When RbCoF3 (Pm-3m) is measured, a = 4.138 Å (cubic perovskite, 298 K). When RbCoF3 (space group Pm-3m) is calculated with r²SCAN, the cell length a is 4.111 Å.
We ran HSE06 on ZrSi2C3 (space group Imm2) and found that its cell length a is 3.207 Å, its c is 4.556 Å, its mass density is 4.206 g/cm^3, its average nearest-neighbor distance ⟨dNN⟩ is 1.927 Å and its average distance between Zr and its 4 nearest neighbours is 2.180 Å.
When Cl1 H1 I1 K1 (space group Pm) is calculated with PBEsol (remark: doubtful), the cell length a is 4.835 Å and the c is 6.618 Å.
When In4AlN4Sb (space group R3m) (-1% biaxial strain in the (0001) plane) is calculated with r²SCAN, the cell length a is 3.346 Å, the c is 53.86 Å, the mass density is 6.334 g/cm^3, the average nearest-neighbor distance ⟨dNN⟩ is 2.139 Å, the shortest Al–X distance (X in the first shell) is 1.857 Å and the maximum distance from Al to its first-shell neighbors is 2.004 Å.
We ran r²SCAN on Bi1 Br3 Cl3 Li2 Rb1 (space group P1) (ε_biax = +1% in the (100) plane) and found that its cell length a is 6.792 Å, its cell parameter along the b axis is 6.877 Å, its c is 9.022 Å, its mass density is 3.319 g/cm^3, its average nearest-neighbor distance ⟨dNN⟩ is 2.693 Å and its shortest Rb–X distance (X in the first shell) is 3.279 Å.
When Cu2GeS3 (Cc) is measured, a = 5.3 Å (on the paper's own axes). When unstrained Cu2GeS3 (Cc) is measured, the density is 4.36 g/cm³. We ran r²SCAN on monoclinic Cu2GeS3 (ε_biax = +0.75% in the (001) plane) and found that its cell length a is 6.471 Å, its cell parameter along the b axis is 11.29 Å, its c is 6.420 Å, its mass density is 4.437 g/cm^3, its average nearest-neighbor distance ⟨dNN⟩ is 2.255 Å and its shortest Ge–X distance (X in the first shell) is 2.217 Å.
We ran r²SCAN on RuPt intermetallic (space group P4/nmm) and found that its cell length a is 2.714 Å, its c is 7.839 Å, its mass density is 17.03 g/cm^3 and its average nearest-neighbor distance ⟨dNN⟩ is 2.655 Å.
We ran r²SCAN on YSc4N5 (yttrium scandium nitride) (space group R-3m) (+2% uniaxial strain parallel to [1-100]) and found that its cell length a is 3.291 Å, its c is 39.63 Å, its mass density is 4.595 g/cm^3, its average nearest-neighbor distance ⟨dNN⟩ is 2.284 Å, its shortest Sc–X distance (X in the first shell) is 2.274 Å and its maximum distance from Sc to its first-shell neighbors is 2.315 Å.
In experiments on WB (I41/amd), a = 3.116, c = 16.91 Å. When α-WB is calculated with RPBE, the cell length a is 3.156 Å and the c is 17.046 Å.
When As1 K3 Nb2 Se11 (space group Cc) is calculated with HSE06, the cell length a is 15.094 Å, the cell parameter along the b axis is 13.308 Å, the c is 9.999 Å and the angle β between lattice vectors a and c is 99.62 degrees.
When In6PSb5 (space group C2/m) is calculated with r²SCAN, the cell length a is 14.31 Å, the cell parameter along the b axis is 4.184 Å, the c is 12.01 Å, the mass density is 6.802 g/cm^3, the average nearest-neighbor distance ⟨dNN⟩ is 2.911 Å and the β (conventional cell) is 115.5 degrees.
When Lu3TaO7 (space group C2221) is calculated with HSE06, the cell length a is 7.465 Å, the cell parameter along the b axis is 10.35 Å and the c is 7.316 Å.
We ran r²SCAN on ScSI (space group Pmmn) and found that its cell length a is 3.922 Å, its cell parameter along the b axis is 5.081 Å and its c is 9.377 Å.
When Pt on the In site in chalcopyrite CuInSe2 (space group I-42d) (site fraction 1/8) is calculated with r²SCAN, the cell length a is 5.812 Å, the c is 11.42 Å, the average bond length at the dopant site (4 nearest neighbors) is 2.468 Å and the per-atom volume change ΔV/V0 is -1.843 %.
When NbN (Fm-3m) is measured, a = 4.394 Å (NaCl type, 298 K). When rock-salt NbN is calculated with optB86b-vdW, the cell length a is 4.405 Å.
Experimentally, Be3 Mn4 O12 S1 Si3 (P-43n) has a = 8.291 Å (helvite). When Be3 Mn4 O12 S1 Si3 (space group P-43n) is calculated with LAK, the cell length a is 8.302 Å.
When Tc (P63/mmc) is measured, a = 2.741, c = 4.398 Å (hcp, 298 K). When hexagonal close-packed Tc is calculated with MS2, the cell length a is 2.726 Å and the c is 4.375 Å.
We ran r²SCAN on GeSi3C3Sn (space group R3m) and found that its cell length a is 3.370 Å, its c is 34.24 Å, its mass density is 4.609 g/cm^3 and its average nearest-neighbor distance ⟨dNN⟩ is 1.986 Å.
When Ge1 Ni3 Pd3 Si5 (space group P4mm) is calculated with r²SCAN, the cell length a is 3.270 Å and the c is 14.68 Å.
Experiment gives Cu3Ge (Pmmn) a = 4.2 Å (on the paper's own axes). When orthorhombic Cu3Ge (-0.5% uniaxial strain parallel to [001]) is calculated with r²SCAN, the cell length a is 4.183 Å, the cell parameter along the b axis is 5.256 Å, the c is 4.499 Å, the mass density is 8.841 g/cm^3, the average nearest-neighbor distance ⟨dNN⟩ is 2.569 Å and the shortest Cu–X distance (X in the first shell) is 2.562 Å.
When TaCo6Ti5 intermetallic (space group Cmmm) is calculated with PBEsol, the cell length a is 4.168 Å, the cell parameter along the b axis is 12.50 Å, the c is 5.925 Å, the mass density is 8.324 g/cm^3, the average nearest-neighbor distance ⟨dNN⟩ is 2.538 Å and the shortest Ti–X distance (X in the first shell) is 2.530 Å.
When Ge3N4 (P63/m) is measured, a = 8.038, c = 3.074 Å (β). When beta-Ge3N4 (space group P6_3/m) is calculated with HSE06+D3, the cell length a is 7.990 Å and the c is 3.064 Å.
When ZrIrCoAl intermetallic (space group F-43m) is calculated with r²SCAN, the cell length a is 6.228 Å, the mass density is 10.15 g/cm^3, the average nearest-neighbor distance ⟨dNN⟩ is 2.697 Å, the shortest Ir–X distance (X in the first shell) is 2.697 Å and the maximum distance from Ir to its first-shell neighbors is 2.697 Å.
When Ga on the Ge site in Ti4Co7Ge6 (titanium cobalt germanide) (space group Im-3m) (site fraction 1/12) is calculated with r²SCAN, the cell length a is 7.590 Å, the average bond length at the dopant site (5 nearest neighbors) is 2.413 Å and the per-atom volume change ΔV/V0 is -0.021 %.
When TaWN (tantalum tungsten nitride) (space group P3m1) is calculated with r²SCAN, the cell length a is 3.032 Å, the c is 4.831 Å, the mass density is 16.35 g/cm^3, the average nearest-neighbor distance ⟨dNN⟩ is 2.150 Å and the smallest interatomic separation is 2.136 Å.
We ran r²SCAN on a two-dimensional structure of Al2 In2 S3 Se1 and found that its cell length a is 3.754 Å, its cell parameter along the b axis is 6.524 Å, its average nearest-neighbor distance ⟨dNN⟩ is 2.357 Å, its vertical distance between the top and bottom atoms is 5.058 Å and its average distance between Al and its 4 nearest neighbours is 2.419 Å.
In the lab, unstrained PdNiGe (PbFCl type, P4/nmm) shows a = 3.595, c = 6.272 Å (X-ray diffraction) and a density of 9.74 g/cm³ (X-ray density, X-ray diffraction). When PdNiGe (palladium nickel germanide) (space group P4/nmm) (ε_biax = +1.5% in the (110) plane) is calculated with r²SCAN, the cell length a is 3.615 Å, the c is 6.307 Å, the mass density is 9.584 g/cm^3, the average nearest-neighbor distance ⟨dNN⟩ is 2.412 Å, the shortest Pd–X distance (X in the first shell) is 2.490 Å and the maximum distance from Pd to its first-shell neighbors is 3.125 Å.
As measured, CaSiO3 (Pm-3m) has a density of 4.25 g/cm³ (perovskite). When cubic CaSiO3 perovskite is calculated with r²SCAN, the cell length a is 3.571 Å, the mass density is 4.236 g/cm^3 and the average nearest-neighbor distance ⟨dNN⟩ is 1.933 Å.
We ran r²SCAN on Zr2MoGe6 (space group C222) and found that its cell length a is 5.038 Å, its cell parameter along the b axis is 8.804 Å, its c is 6.896 Å, its mass density is 7.754 g/cm^3 and its average nearest-neighbor distance ⟨dNN⟩ is 2.678 Å.
When Ba2Au5Ag5 intermetallic (space group Pmmm) is calculated with r²SCAN, the cell length a is 4.582 Å, the cell parameter along the b axis is 5.741 Å and the c is 10.24 Å.
We ran r²SCAN on Mg4 Se2 Sn1 Te3 (space group R3m) (ε_biax = -1% in the (0001) plane) and found that its cell length a is 4.087 Å, its c is 51.63 Å, its mass density is 5.047 g/cm^3, its average nearest-neighbor distance ⟨dNN⟩ is 2.891 Å, its shortest Te–X distance (X in the first shell) is 2.923 Å and its maximum distance from Te to its first-shell neighbors is 3.132 Å.
When Gd on the Nb site in wolframite-type ScNbO4 (site fraction 1/4) is calculated with PBEsol, the cell length a is 4.896 Å, the cell parameter along the b axis is 5.691 Å, the c is 5.156 Å, the average bond length at the dopant site (6 nearest neighbors) is 2.231 Å and the per-atom volume change ΔV/V0 is 4.015 %.